Computed values

Compound  Space group  System  Method  Remark  Result  experimental value
Zn2BeNi2  I4/mmm, #139  -  DFT (r2SCAN)  -  crystallographic density Dx 7.82 g/cc; energy above the lowest-energy combination of other phases 36 meV atom⁻¹; cohesive energy of the solid 3.49 eV/atom; N(EF) 0.32 per eV per atom  -
Ga18In18N36 layer (400 nm, 3×10^17 cm^-3 doping) with Li–O defect pairs  -  -  VASP (PBE+U)  -  trap energy ET − EV 0.6798 eV; log10(τ_SRH) -9.57 s  -
NiF3  P321, #150  -  r2SCAN+U  -  magnetic moment 0.25 μB/atom  -
ordered SnS1.25Se0.75  -  two-dimensional (2D) nanosheet, in-plane εxx = εyy = +1.2%  DFT-PBEsol  -  computed band gap 0.97 eV  -
FeNiRb2O4  C2, #5  -  r2SCAN+U  -  computed smallest valence-to-conduction band separation at the same k-point 1.93 eV  -
WRe  Pm-3m  -  AM05  -  electronic density of states near the Fermi level (within about 0.2 eV) 0.857 states/eV per atom  -
cubic BaCl2  Fm-3m  -  PET-OMAD-S (machine-learned potential)  without LO-TO splitting  highest Γ-point phonon frequency 158 cm^-1  -
rock-salt TiC  -  -  GFN1-xTB (tight binding)  -  mean atomic volume 9.8 Å³ per atom  volume = 10.13 Å³/atom (diffraction)
FeLiAs  I-4m2, #119  -  DFT (r2SCAN)  -  maximum local moment m_max 3.13 μB; saturation magnetic polarisation Js 0.00 T; ferromagnetic stabilization energy relative to the lowest competing magnetic order -183 meV per magnetic atom  -
AgTlF6  P-1, #2  -  DFT (r2SCAN)  -  heat of formation -1.55 eV/atom  -
Na3Cu2OsO6  P-1  -  DFT (r2SCAN)  -  crystallographic density Dx 6.11 g/cc; energy above the lowest-energy combination of other phases 22 meV atom⁻¹; cohesive energy of the solid 4.31 eV/atom  -
cubic diamond (C)  -  under 8 GPa pressure  DFT-PBEsol  -  computed minimum direct band gap 5.610 eV  C (diamond, Fd-3m) at ambient pressure: smallest direct gap = 7.3 eV (298 K)
rock-salt EuTe  -  -  DFT (r2SCAN)  -  crystallographic density Dx 6.57 g/cc; energy above the lowest-energy combination of other phases -526 meV atom⁻¹; cohesive energy of the solid 4.19 eV/atom; N(EF) 0.17 per eV per atom  density = 6.48 g/cm³
ordered Sc0.5In0.5N  R3m, #160  -  DFT-PBEsol  doubtful  hole effective mass mh* harmonically averaged over directions 0.937 m_0  -
CaNa2Se2  Ima2, #46  -  r2SCAN+rVV10  -  magnetic moment 0.00 μB/atom  -
NiThGe  F-43m, #216  temperature: 300  Boltzmann equation in PET-OMat (on a structure that the potential relaxed and DFT didn't)  -  phonon mean free path at which the normalized cumulative κL reaches 0.5 (BTE with an MLFF, T = 300 K) 27.9 nm  -
ordered Cs0.25Rb0.75H  Pm-3m, #221  -  DFT-PBEsol  -  average ε∞ 3.045; directionally averaged long-wavelength refractive index 1.745; linear birefringence (e-ray index minus o-ray index) 0.000  -
ZrMgF6  P-31c, #163  -  r2SCAN0  -  magnetic moment 0.00 μB/atom  -
KH3PO4F  P3  -  r2SCAN+rVV10  -  computed band gap 6.44 eV  -
LuAgTe2  P3m1  -  r2SCAN+rVV10  -  heat of formation -0.97 eV/atom  -
NiMgLiGe  F-43m, #216  -  DFT (r2SCAN)  -  magnetic moment 0.00 μB/atom  -
NbVB  P3m1  -  AM05  doubtful: it includes the strain energy of another functional's geometry  heat of formation -0.22 eV/atom  -
face-centered cubic Ir  -  (001) plane strained biaxially by +1.5%  DFT (LDA)  -  basal-plane ρλ 3.603 10⁻¹⁶ Ω m²; ρλ figure of merit for c-axis transport 3.823 10⁻¹⁶ Ω m²; elastic strain energy 12.77 meV atom⁻¹; avg. in-plane stress (+ = tension) 9.784 GPa  -
Sn5K3Cl3F10  Cmcm, #63  -  r2SCAN+rVV10  -  heat of formation -2.42 eV/atom  -
In3P2As  P3m1  neutral Li interstitial, 24-atom cell  WC  -  computed ε(lowest unoccupied) − ε(highest occupied) 0.000 eV  -
MgCaAsI  R-3m, #166  -  HSE06+D3  -  computed smallest valence-to-conduction band separation at the same k-point 3.24 eV; crystallographic density Dx 3.97 g/cc  -
Li2SiAs2  I-42d, #122  -  DFT (r2SCAN)  -  heat of formation -0.54 eV/atom  -
Ti3Na4O6  R-3m, #166  double counting: fixed, kelvin: 600  PBEsol+DMFT at 600 K with a fixed double counting  -  share of the density of states projected onto magnetic ions at the poorer gap edge in dynamical mean-field theory (0 if there is no gap or a wide band sets it) 0.0 %  -
cubic spinel Fe2CaO4  -  compare: mixture  PBEsol against the same mixture  -  formation energy with respect to competing phases (PBEsol) 129 meV atom⁻¹  -
SnPtS4  P2/m  -2.25% biaxial strain in the (001) plane  GW (G0W0 from PBE)  -  computed minimum direct band gap 1.669 eV  -
Hf2O  P-3m1  -  DFT (r2SCAN)  -  electron-phonon resistivity at 300 K 22.1 micro-ohm cm  -
GdGaGe  P-6m2  -  DFT (r2SCAN)  -  maximum local moment m_max 7.13 μB; saturation magnetic polarisation Js 0.00 T; absolute value of the spin polarization at EF 0.0 %; ferromagnetic stabilization energy relative to the lowest competing magnetic order -25 meV per magnetic atom  -